First-principles data

When YAuAl in Pnma is calculated with r²SCAN, the V/N is 21 Å^3/atom.
We ran rev-vdW-DF2 on zirconium silicon selenide in P4/nmm and found that its V/N is 18 Å^3/atom. When it is measured, the volume is 18.30 Å³/atom (diffraction).
We ran r²SCAN+rVV10 on thallium indium selenide in P6$_3$/mmc and found that its V/N is 27 Å^3/atom. When TlInSe2 (I4/mcm) is measured, the volume is 27.77 Å³/atom (diffraction).
When cadmium metagermanate ilmenite is calculated with PET-OMat-S (machine-learned potential), the V/N is 12 Å^3/atom. As measured, CdGeO3 (C2/c) has a volume of 12.98 Å³/atom (diffraction).
When GaAl$_2$P$_3$ in I$\bar{4}$m2 (-0.8% uniaxial strain parallel to [001]) is calculated with LDA, the V/N is 20 Å^3/atom.
We ran GGA-PBEsol on Ca$_3$RhN$_3$ in P6$_3$/m and found that its V/N is 16 Å^3/atom.
When Zr$_2$Ti$_3$ZnSb$_3$ in P6$_3$/mcm is calculated with GGA-PBE, the V/N is 19 Å^3/atom.
We ran r²SCAN on AlPO4 in P21 and found that its V/N is 15 Å^3/atom. In experiments on AlPO4 (P3221), the volume is 12.88 Å³/atom (298 K, diffraction).
When EuHf(BO$_3$)$_2$ in R$\bar{3}$ is calculated with r²SCAN, the V/N is 12 Å^3/atom.
When Li$_2$Sb in P$\bar{6}$2m is calculated with GGA-PBEsol, the V/N is 19 Å^3/atom. When Li2Sb (P-62c) is measured, the volume is 19.83 Å³/atom (diffraction).
When beta-cobalt monoaluminide is calculated with r²SCAN, the V/N is 11 Å^3/atom.
We ran r²SCAN on VReMn in I4mm and found that its V/N is 14 Å^3/atom.
We ran GGA-PBE on ThRhAu in P4/nmm and found that its V/N is 21 Å^3/atom.
When vanadium(II) oxide in Pm$\bar{3}$m is calculated with GGA-PBEsol, the V/N is 10 Å^3/atom. In the lab, VO (Fm-3m) shows a volume of 8.57 Å³/atom (diffraction).
We ran AM05 on TaWMo in P3m1 and found that its V/N is 16 Å^3/atom.
We ran GGA-PBE on TaNiB in Pnma and found that its V/N is 11 Å^3/atom.
When MgSbO(BO$_3$) in Pnma is calculated with HSE, the V/N is 13 Å^3/atom.
We ran r²SCAN on TaVP in Pnma and found that its V/N is 14 Å^3/atom.
When PbFCl-type EuIF is calculated with r²SCAN+rVV10, the V/N is 26 Å^3/atom.
When zincblende indium monophosphide in F$\bar{4}$3m is calculated with PET-OMAD-S (machine-learned potential), the V/N is 25 Å^3/atom. In the lab, it shows a volume of 25.27 Å³/atom (diffraction).
We ran EAM (force field) on C15 ZrMo$_2$ and found that its V/N is 18 Å^3/atom. When ZrMo2 (Fd-3m) is measured, the volume is 18.36 Å³/atom (diffraction).
We ran r²SCAN+U on VAsO4 in Cmmm and found that its V/N is 10 Å^3/atom.
We ran GGA-PBE on rutile-type calcium dibromide in P4$_2$/mnm (non-spin-polarized) and found that its V/N is 35 Å^3/atom. Experimentally, CaBr2 (Pnnm) has a volume of 32.74 Å³/atom (diffraction).
We ran r²SCAN on aragonite-type europous carbonate and found that its V/N is 13 Å^3/atom.
We ran GGA-PBEsol on gold in Fm$\bar{3}$m ((110)-plane biaxial strain: +1.5%) and found that its V/N is 17 Å^3/atom. Measurements on unstrained Au (Fm-3m) find a volume of 16.96 Å³/atom (diffraction).
We ran r²SCAN on strontium hexafluorozirconate in Pmn2$_1$ and found that its V/N is 13 Å^3/atom.
When LiTaOCl4 in C2/m is calculated with r²SCAN+rVV10, the V/N is 21 Å^3/atom.
When LaBiO$_4$ in C2/c is calculated with r²SCAN, the V/N is 15 Å^3/atom.
When γ-copper monochloride is calculated with HSE, the V/N is 20 Å^3/atom. In experiments on CuCl (F-43m), the volume is 19.90 Å³/atom (diffraction).
When Cs$_8$I$_7$ in Fm$\bar{3}$m is calculated with r²SCAN, the V/N is 63 Å^3/atom.
When rock-salt ZrC in Fm-3m (+0.75% biaxial strain in the (001) plane) is calculated with rev-vdW-DF2, the V/N is 13 Å^3/atom. In experiments on unstrained ZrC (Fm-3m), the volume is 12.98 Å³/atom (298 K, diffraction).
We ran GGA-PBEsol on IrCuAl$_2$ in P4/mmm and found that its V/N is 13 Å^3/atom.